DFT (r2SCAN) gives vanadium arsenide (Cmcm) a maximum atomic magnetic moment μ_max of 1.57 Bohr magnetons, a Js of 0.00 T and a magnitude of the spin polarisation P at the Fermi energy of 0.0 %.

DFT-PBEsol gives sodium calcium orthosilicate (Pc) a cell volume per atom of 14 Å3/atom. Experimentally, Na2CaSiO4 (P213) has a volume of 13.08 Å³/atom (diffraction).